DFT results

[r2SCAN meta-GGA] RbRaF6 in Pm-3, uniaxially strained by +1% along [001]: computed bandgap = 0.00 eV
[EV93] wurtzite AlAs in P63mc: computed bandgap = 2.11 eV; vs measured: AlAs (zincblende, F-43m): band gap = 2.15 eV (300 K, indirect)
[HSE12] BeZnGeSiAs4 in I-4: computed bandgap = 1.59 eV
[r2SCAN meta-GGA] LaScPt2 in Amm2: computed bandgap = 0.00 eV
[HSE06 hybrid DFT] NiTa2F12 in P-1: computed bandgap = 6.35 eV
[r2SCAN meta-GGA] Ba2PtSn6 in P-3m1: computed bandgap = 0.00 eV
[r2SCAN meta-GGA] Sc3NiCu2Al3 in P-62m: computed bandgap = 0.00 eV
[r2SCAN meta-GGA] CuNbO3 in Pnma: computed bandgap = 0.52 eV; vs measured: CuNbO3 (C2/m): band gap = 2.0 eV
[MS-PBEl] AuCu2I2Br2 in Cmm2: computed bandgap = 0.00 eV
[PBE0] CaMgPb2P4 in I-4, (3,3) superlattice (remark: doubtful: differences from other cells or methods may come from unequal k-meshes, smearings or other settings): computed bandgap = 1.68 eV
[GW (G0W0 from HSE06)] La2ZnPdO6 in R-3: computed bandgap = 3.65 eV
[HSE06 hybrid DFT] Cd2Zn3Se3Te2 in R3m, +0.5% biaxial strain in the (11-20) plane: computed bandgap = 0.87 eV
[WC] Sr4CaZn in P4/mmm, -3.6% biaxial strain parallel to (001): computed bandgap = 0.00 eV
[HSE06 hybrid DFT] WCrAsO in P4/nmm: computed bandgap = 0.00 eV
[WC] Mg3BN3 in P4/mmm: computed bandgap = 0.17 eV
[DFT (PBEsol)] CrCo in P-6m2: computed bandgap = 0.00 eV
[r2SCAN meta-GGA] Sc4SbSe2 in Cmcm: computed bandgap = 0.00 eV
[HSE06 hybrid DFT] MnGa2I2Cl6 in C2/m: computed bandgap = 3.84 eV
[HSE06 hybrid DFT] FrSnAs in P6_3mc: computed bandgap = 0.48 eV
[r2SCAN meta-GGA] MnFeCoGa in Pmmm: computed bandgap = 0.00 eV
[r2SCAN meta-GGA] K2Mg5In3 in I4/mmm: computed bandgap = 0.00 eV
[PBEsol0] ordered Cs2Zn0.5Cd0.5SbH in Pm, uniaxial strain ∥ [001]: +1%, transverse dimensions constant: computed bandgap = 2.50 eV
[HSE06 hybrid DFT] Ba2InV3O11 in P2_1/c: computed bandgap = 4.77 eV
[r2SCAN meta-GGA] Cu2O in Imma, biaxially strained by +1% in the (010) plane, cell otherwise fixed (remark: doubtful: the gap is so narrow that the bands may be crossed or inverted): computed bandgap = 0.09 eV; vs measured: unstrained Cu2O (Pn-3m): band gap = 2.2 eV (direct)
[HSEsol] MgPt2Ni in P4/mmm, spins alternating (001) planes: computed bandgap = 0.00 eV
[HSE06 hybrid DFT] Na3Ni(AsO4)(CO3) in P2_1/m: computed bandgap = 5.21 eV
[HSE06 hybrid DFT] C9H21ClF3N3Si in R3c: computed bandgap = 6.68 eV
[HSE06 hybrid DFT] Ti4CSe5 in C2/m: computed bandgap = 0.00 eV
[HSE06 hybrid DFT] Mg3MnBr8 in R-3m: computed bandgap = 4.84 eV
[DD-r2SCANH] WO3 in R-3c: computed bandgap = 2.06 eV; vs measured: WO3 (phase not stated): band gap = 2.8 eV (indirect, approximate)
[HSE06 hybrid DFT] Cs2(OH)Br in P2_1/m: computed bandgap = 5.00 eV
[HSE06 hybrid DFT] Sc4PtGe3 in Pmm2: computed bandgap = 0.00 eV